Calculated properties

Crystal; Symmetry; Case; Method; Result; experiment
TaWS4; Pm; sheet, 1 layer; r²SCAN+D3(BJ); cleaving energy 0.5 J/m²; -
griceite (LiF); -; -; r²SCAN+rVV10; cell volume per atom 8 Å³ per atom; volume = 8.17 Å³/atom (diffraction)
tetragonal LuVO4 (lutetium vanadium oxide); P4/nbm; -; DFT-r2SCAN; "shear modulus μ 59 GPa; Young's modulus 158 GPa"; -
orthorhombic CuRhCl4 (copper rhodium chloride); Imma; -; DFT-r2SCAN; "site magnetic moment (max.) 0.20 μB; saturation magnetic polarisation J_s 0.05 T; unsigned degree of spin polarisation at E_F 30 %; E(lowest non-FM order) − E(FM) 0.0 meV per magnetic atom"; -
tetragonal Lu2Pd2Tl intermetallic; P4/mbm; -; DFT-r2SCAN; magnetic moment 0.0 μ_B/atom; -
NaCa4Pb13Sb2; P4/m; -; DFT-r2SCAN; "spectral bandwidth of optical hyperbolicity 0.00 eV; C* 2; CIELAB L* 92; a* value 0.00; color coordinate b* 2; plasma energy (minimum over polarisation directions) 3.56 eV"; -
monoclinic ordered In2Te2.5S0.5; Cm; -; HSE06@PBE; calculated minimum direct energy gap 1.281 eV; -
orthorhombic CsFeO2 (cesium iron oxide); Ima2; transition: Néel; r²SCAN+U fit to orders; "mean-field T_N from exchange constants fitted to magnetic orderings 1404 K; Curie-Weiss temperature from energy mapping -1497 K; width of the magnon spectrum from mapping the energies of magnetic orders onto a spin model 145 meV; magnon speed from a fit to the energies of magnetic configurations 48.4 km/s"; -
monoclinic HgTiMoO6 (mercury titanium molybdenum oxide); Cm; -; r²SCAN+D4; calculated smallest valence-to-conduction band separation at the same k-point 1.80 eV; -
anti-K2NiF4-type Ba4As2O; -; -; DFT-r2SCAN; CBM effective mass 0.31 m_0; -
alpha-Al; -; at 5 gigapascals; DFT-r2SCAN; "density of states N(E) averaged over approximately E_F ± 0.2 eV 0.330 states/eV per atom; average Fermi velocity 15.56 10⁵ m/s"; -
anatase TiO2; -; -; DFT-HSE06; ΔH_f -3.2 eV/atom; formation enthalpy = -939.7 kJ/mol (anatase, 298 K)
Cs2HfI6; Fm-3m; -; HSE06@PBE; calculated minimum direct energy gap 3.307 eV; -
monoclinic Mg3WO6 (magnesium tungsten oxide); P2_1/c; -; MACE-MPA-0 (machine-learned potential); cell volume per atom 11 Å³ per atom; -
Na2InSn; Pmmm; -; DFT-PBEsol; cell volume per atom 25 Å³ per atom; -
monoclinic Co2Fe3VO8 (cobalt iron vanadium oxide); C2/m; -; r²SCAN+U; cell volume per atom 11 Å³ per atom; -